First-principles data

At the a hybrid's calculation of manganese's light (HSE06 ΔSCF on r2SCAN+U's structure, scaled to measurement) level, Mg₂ZnS₃ (space group Cc) shows a Mn²⁺ emission energy of 2.191 eV.
According to PBEsol, CoTl₂ (space group Fddd) has a net magnetic moment μ of 0.22 μ_B/atom.
At the PBEsol level, CaReF₆ (space group R3̄) (uniaxial strain ∥ [0001]: -2.4%) shows an extinction coefficient k at 589 nm of 0.000.
According to r²SCAN, La₂Rh₃PdSb₄ (space group P4̄m2) has an ωp of 3.81 eV, an RMS Fermi velocity of 4.55 ×10⁵ m/s, a ρλ of 16.3 ×10⁻¹⁶ Ω m², a minimum unscreened plasma frequency of 2.70 eV, a largest principal value of ωp of 4.27 eV and a resistivity–mean free path product along the best axis of 13.2 ×10⁻¹⁶ Ω m².
At the r²SCAN level, the (010) surface of ScNiGa2 (space group Cmcm) (ending in Sc over 2 Ga) shows an E_vac − EF of 3.45 eV.
At the r2SCAN with HSE06 band edges level, a Br_{Se} center in marcasite-type iron diselenide shows a ZPL for capture of a valence-band hole (initial charge state 0) of 0.86 eV, a relaxation energy for hole capture in charge state 0 of 0.14 eV, a ⟨ħω⟩ (h⁺ capture, initial q = 0) of 29 meV, a Huang–Rhys factor (lower bound) for hole capture in the 0 charge state of 4.9, a classical hole capture barrier (q = 0) of 0.89 eV and an Eem (radiative h⁺ capture, initial charge 0) of 0.71 eV.
Measurements on CaCuO2 (P4/mmm) find a band gap of 1.5 eV. According to HSE06, CaCuO₂ (space group Cmcm) has a theoretical electronic band gap of 3.52 eV.
At the r²SCAN level, a vanadium-for-titanium substitution in K₂CdTiO₄ (space group I4̄) (substitution level 1/4) shows an a-axis length of 5.931 Å, a c of 7.899 Å, an average of the 4 shortest interatomic distances from the doping site of 1.795 Å and a relative change in volume per atom of -0.361 %.
According to r2SCAN with HSE06 band edges, a Mg_{Ga} center in Sr₂ScGaO₅ (space group Ima2) (remark: further charges may be stable) has a number of unpaired electrons (q = 0) of 1 and a number of unpaired electrons (q = -1) of 0.00.
According to r2SCAN+rVV10, monolayer HfS2 on VS2 has an unrelaxed work of separation W_sep of 0.264 J/m2, an interface distance d of 3.29 Å, a contact work function of 5.68 eV and a ΔE_vac on adding the sheet of -0.0577 eV.
At the r2SCAN+rVV10 level, Bi₂SeS₂ (space group R3̄m) (T = 300 K) shows a median velocity of phonons carrying heat along the worst-conducting direction of 1.1 km s⁻¹ and a median heat-carrier lifetime in the least thermally conductive direction of 58 ps.
At the r²SCAN level, La₃Rh₄Bi₂Sb₂ (space group P3̄m1) shows an orbital-resolved DOS at EF for La 5d (eV⁻¹ per La atom) of 0.31, an orbital-resolved DOS at EF for La 4f (eV⁻¹ per La atom) of 0.070, an orbital-resolved DOS at EF for Rh 4d (eV⁻¹ per Rh atom) of 0.46, an orbital-resolved DOS at EF for Bi 6s (eV⁻¹ per Bi atom) of 0.023, an orbital-resolved DOS at EF for Bi 6p (eV⁻¹ per Bi atom) of 0.60 and an orbital-resolved DOS at EF for Sb 5s (eV⁻¹ per Sb atom) of 0.021.
At the r²SCAN level, Th₃AsN₃ (space group R3̄) shows an effective mass of holes in the a–b plane of 2.8 m₀ and a hole effective mass along [001] of 1.0 m₀.
According to r²SCAN, Zr₄PdN₂ (space group Cmcm) has an imaginary dielectric function ε2 (interband only) at 3 eV of 11 and an imaginary dielectric function ε2 (interband only) at 5 eV of 8.9.
According to MACE-MPA-0+D3(BJ) (machine-learned potential), a two-dimensional (2D) nanosheet of HfSHBr (space group R3m) (2-layer-thick film) has a cleaving energy of 0.41 J/m2.
According to PET-OMAD-S+D3(BJ) (machine-learned potential), a two-dimensional (2D) nanosheet of ZrSn₂S₆ (space group P3̄1m) (3-layer-thick film) has a cleaving energy of 0.54 J/m2.